Reported measurements

composition & method & volume of the conventional unit cell \\
\hline
H10PtC6N2Cl4 (P21/c, Z = 2, 100 K, diffraction) & experiment & 611.8 Å³, or 13.30 Å³ per atom \\
K2B2Se7 (C2/c, Z = 4, diffraction) & experiment & 1136 Å³, or 25.83 Å³ per atom \\
CoCO3 (R-3c, hexagonal axes, 30 atoms per cell, powder, X-ray diffraction) & experiment & 281.5 Å³, or 9.38 Å³ per atom \\
Co3In2S2 (R-3m, hexagonal axes, Z = 3, powder XRD) & experiment & 334.4 Å³, or 15.92 Å³ per atom \\